In the lab, Nb3Ge (Pm-3n) shows a plasma energy of 4 eV (by far-infrared transmission, on a film). Calculations on tetragonal niobium-germanium (P42/n) with r²SCAN yield a plasma frequency of 1.87 eV, a rms Fermi velocity of 2.05 ×10⁵ m/s, a resistivity times mean free path of 30.9 ×10⁻¹⁶ Ω m², a lowest plasma frequency of 1.81 eV, a highest plasma frequency of 2.00 eV and a resistivity times mean free path along best axis of 28.0 ×10⁻¹⁶ Ω m².

Calculations on orthorhombic KNaMgH4 (Cmcm) with r²SCAN yield a mean Bader charge (K) of 0.77 e, a mean Bader charge (Na) of 0.87 e, a mean Bader charge (Mg) of 1.65 e and a mean Bader charge (H) of -0.82 e.

As measured, HfO2 (monoclinic, P21/c) has a formation enthalpy of -1144.7 kJ/mol (298 K). With r²SCAN, we obtain for orthorhombic hafnium oxide (Pmn21) an energy of formation of -3.76 eV per atom.

With AK13, we obtain for trigonal InAl5P3Bi3 (P3m1) a calculated band gap of 0.00 eV.